Task: estimate the r2SCAN result for orthorhombic La5V3O7Se6 (space group No. 59).
Answer: mean atomic volume 17.9 Å³ per atom
As measured, it has a volume of 17.71 Å³/atom (293 K, diffraction).